Crystal	Space group	measured	Theory	Result
rock-salt tantalum carbide	Fm-3m	shear modulus = 221 GPa, Young's modulus = 560 GPa, Poisson's ratio = 0.24 (face centered cubic), C11 = 595 GPa (B1, single crystal, ultrasonics), C12 = 150 GPa (B1, single crystal, neutron data)	RPBE	isotropic shear modulus 213 GPa; isotropic modulus of elasticity E 521 GPa; ν (polycrystalline) 0.224; single-crystal elastic constant C11 696 GPa; single-crystal elastic constant C12 123 GPa; single-crystal elastic constant C13 123 GPa
spinel cadmium chromium selenide	Fd-3m	-	DFT (r2SCAN)	isotropic shear modulus 28.1 GPa; isotropic modulus of elasticity E 74.6 GPa; ν (polycrystalline) 0.330; single-crystal elastic constant C11 97.4 GPa; single-crystal elastic constant C12 61.0 GPa; single-crystal elastic constant C13 61.0 GPa
FeV2O4	Fd-3m	-	HSEsol	isotropic shear modulus 45.0 GPa; isotropic modulus of elasticity E 125 GPa; ν (polycrystalline) 0.388
Be4B	P4/nmm	shear modulus = 135 GPa (ceramic, contains BeO and BeB2 impurities and some porosity), Poisson's ratio = 0.094 (ceramic, 1.5% voids)	rVV10	isotropic shear modulus 153 GPa; isotropic modulus of elasticity E 337 GPa; ν (polycrystalline) 0.102; single-crystal elastic constant C11 378 GPa; single-crystal elastic constant C12 -15.8 GPa; single-crystal elastic constant C13 57.4 GPa
Nb4AlC3	P63/mmc	shear modulus = 127 GPa (413 MAX phase), Young's modulus = 306 GPa (413 MAX phase), Poisson's ratio = 0.2 (413 MAX phase)	DFT (PBE)	isotropic shear modulus 148 GPa; isotropic modulus of elasticity E 361 GPa; ν (polycrystalline) 0.222; single-crystal elastic constant C11 426 GPa; single-crystal elastic constant C12 123 GPa; single-crystal elastic constant C13 128 GPa
B2 ruthenium aluminide	-	shear modulus = 106 GPa (polycrystal, experimental column of Table 8), Young's modulus = 271 GPa (polycrystal, experimental column of Table 8), Poisson's ratio = 0.28 (polycrystal, experimental column of Table 8)	DFT (r2SCAN)	isotropic shear modulus 116 GPa; isotropic modulus of elasticity E 297 GPa; ν (polycrystalline) 0.278; single-crystal elastic constant C11 347 GPa; single-crystal elastic constant C12 160 GPa; single-crystal elastic constant C13 160 GPa
gillespite (BaFeSi4O10)	-	-	hybrid DFT (HSE06)	isotropic shear modulus 29.8 GPa; isotropic modulus of elasticity E 80.3 GPa; ν (polycrystalline) 0.347; single-crystal elastic constant C11 175 GPa; single-crystal elastic constant C12 86.6 GPa; single-crystal elastic constant C13 56.1 GPa
orthorhombic zinc monoantimonide	Pbca	shear modulus = 32.2 GPa (at 300 K, from ultrasonic elastic constants), Young's modulus = 80.6 GPa (single crystal, 300 K, Hill average of ultrasonic elastic constants), Poisson's ratio = 0.253 (single crystal, 300 K, Hill average of ultrasonic elastic constants)	HSE06+D3	isotropic shear modulus 37.0 GPa; isotropic modulus of elasticity E 92.9 GPa; ν (polycrystalline) 0.255; single-crystal elastic constant C11 113 GPa; single-crystal elastic constant C12 37.4 GPa; single-crystal elastic constant C13 37.7 GPa
tetragonal WSi2	I4/mmm	shear modulus = 204 GPa, Young's modulus = 468 GPa, Poisson's ratio = 0.15 (single crystal, ultrasonic pulse echo at room temperature), C11 = 442.8 GPa, C12 = 121.7 GPa, C13 = 81 GPa	LAK	isotropic shear modulus 206 GPa; isotropic modulus of elasticity E 476 GPa; ν (polycrystalline) 0.158; single-crystal elastic constant C11 450 GPa; single-crystal elastic constant C12 117 GPa; single-crystal elastic constant C13 94.7 GPa
hexagonal hafnium diboride	-	shear modulus = 236 GPa (hexagonal, average shear modulus), Young's modulus = 500 GPa (polycrystal), Poisson's ratio = 0.12 (polycrystal)	rVV10	isotropic shear modulus 236 GPa; isotropic modulus of elasticity E 540 GPa; ν (polycrystalline) 0.142; single-crystal elastic constant C11 589 GPa; single-crystal elastic constant C12 70.3 GPa; single-crystal elastic constant C13 129 GPa
LaPdBi	F-43m	Young's modulus = 83 GPa (half-Heusler, polycrystal, spark plasma sintered, PEM)	r2SCAN+rVV10	isotropic shear modulus 36.3 GPa; isotropic modulus of elasticity E 94.7 GPa; ν (polycrystalline) 0.303; single-crystal elastic constant C11 142 GPa; single-crystal elastic constant C12 49.1 GPa; single-crystal elastic constant C13 49.1 GPa
hexagonal chromium monohydride	-	-	PBE+D3	isotropic shear modulus 174 GPa; isotropic modulus of elasticity E 429 GPa; ν (polycrystalline) 0.232; single-crystal elastic constant C11 469 GPa; single-crystal elastic constant C12 177 GPa; single-crystal elastic constant C13 151 GPa
cubic elpasolite Cs2KMnF6	-	-	hybrid DFT (HSE06)	isotropic shear modulus 16.9 GPa; isotropic modulus of elasticity E 43.5 GPa; ν (polycrystalline) 0.286
calcite (calcium carbonate)	-	shear modulus = 30.6 GPa (calcite), Young's modulus = 88.3 GPa (polycrystal, 298 K, pressed powder compact, extrapolated to zero porosity, four-point beam flexure), Poisson's ratio = 0.31 (calcite), C11 = 144.8 GPa (calcite, single crystal, 348 K), C12 = 55.78 GPa (calcite, single crystal, 300 K), C13 = 51.1 GPa (calcite)	r2SCAN+D3	isotropic shear modulus 33.7 GPa; isotropic modulus of elasticity E 89.3 GPa; ν (polycrystalline) 0.326; single-crystal elastic constant C11 164 GPa; single-crystal elastic constant C12 68.6 GPa; single-crystal elastic constant C13 63.2 GPa